Simulation summary

crystal; symmetry; case; theory; remark; result; measured
AlCNSi; P3m1, No. 156; -; a learned potential, Reuss's bound at 300 K, on a structure that the potential relaxed and DFT didn't; -; bulk modulus in the Reuss approximation at room temperature computed with a machine-learned force field 211.4 GPa; -
C(0001) [P63/mmc] on top of Y6WO12(10-11) [R-3]; -; -; r2SCAN+rVV10; this method failed a lab check: work of separation; work of separation 0.38 J/m²; -
Zr4Cu2In5; P2/m; -; DFT-r2SCAN; -; "average Bader volume of Zr 16.8 Å³; average Bader volume of Cu 17.1 Å³; average Bader volume of In 24.7 Å³"; -
Ba3Ga2O6; I4/mmm, No. 139; -; DFT-r2SCAN; -; "Fröhlich polaron constant α of conduction electrons 1.86; binding energy of the electron polaron 108 meV; conduction-band polaron mass 0.58 m0; effective LO phonon energy ħω_LO 57 meV"; -
GeO8Zr3; I-42m, No. 121; native oxygen interstitial (O_i); r2SCAN with HSE06 band edges; -; "zero-phonon line for electron capture in charge state 0 2.95 eV; classical nonradiative multiphonon (NMP) barrier for electron capture in charge state 0 0.00 eV"; -
TiAl3-type Pt3V; -; -; revPBE; -; "spin moment at the V site 0.97 μB; spin moment at the Pt site 0.06 μB"; Pt3V (phase not stated): ordered moment 1 μB (for V, 1.7 K, atomically ordered)
YSc3Ni2; Pmc21; -; DFT-r2SCAN; -; "average Bader volume of Y 18.0 Å³; average Bader volume of Sc 14.5 Å³; average Bader volume of Ni 30.9 Å³"; -
GeTi2; Pnma, No. 62; -; DFT-r2SCAN; -; "mean net atomic charge of Ti from Bader analysis 1.00 e; mean net atomic charge of Ge from Bader analysis -2.01 e"; -
Ca5P3; Pnma; -; r2SCAN+rVV10; -; number of interstitial electrons per formula unit 0.29; -
Al2C2TiV3; P3m1, No. 156; -; DFT-r2SCAN; -; "reflectivity (450 nm) 47 %; reflectivity (550 nm) 47 %; reflectivity (633 nm) 45 %; reflectivity (650 nm) 46 %"; -
Al7BN8; Cm, No. 8; -; DFT-r2SCAN; -; "rigidity modulus 139 GPa; E-modulus 344 GPa"; -
CoPtRuO6; P-31c; at 300 K; r2SCAN+U; -; "cubic anharmonic force as a percentage of the harmonic force at classical thermal displacements 15; percentage share of four-phonon interactions in the scattering of heat-conducting phonons 4; coherence contribution to lattice thermal conductivity in percent 3"; -
Cr6C3N; R3; -; DFT-r2SCAN; -; "d_NN(Cr–N) 1.95 angstrom; d_NN(Cr–C) 1.96 angstrom"; -
B2Co2La; I4/mmm, No. 139; -; DFT-r2SCAN; -; "frequency of the lowest Γ-point optical mode (negative values denote imaginary frequencies) 120.8 cm-1; phonon-limited basal-plane resistivity at room temperature 26.56 μΩ-cm; ρ_ph(300 K) along c 18.91 μΩ-cm; electron-phonon interaction constant lambda 0.342; electron mean free path at room temperature 6.885 nm"; resistivity 70 μΩ cm (polycrystal, 300 K, DC four-probe)
NaCl(110) [Fm-3m] on top of CeO2(110) [Fm-3m]; -; -; r2SCAN+rVV10; -; "work of separation 0.97 J/m²; shortest interfacial contact distance 2.36 angstrom; interface dipole 1.86 eV"; -
AuScYZn; F-43m, No. 216; -; DFT-r2SCAN; -; "N_4d(E_F) of Y in states/(eV·Y atom) 0.78; N_3d(E_F) of Sc in states/(eV·Sc atom) 0.89; N_5d(E_F) of Au in states/(eV·Au atom) 0.10; N_3d(E_F) of Zn in states/(eV·Zn atom) 0.010"; -